DFT results

formula  symmetry  system  lab value  theory  result
MoAl3  Immm  -  -  r2SCAN  enthalpy of formation -0.3 eV atom⁻¹
In3P2As  I-4m2  (100) surface, 4.2 Å film  -  HSE06@PBE  calculated Eg 2.3 eV
NbSiZr  P3m1, trigonal  -  -  PBEsol  lowest zone-centre optic mode frequency (negative when imaginary) 168.3 cm⁻¹
Heusler Au₂InY  -  -  volume = 20.58 Å³/atom (diffraction)  PET-OMAD-S (machine-learned potential)  volume 20 Å3/atom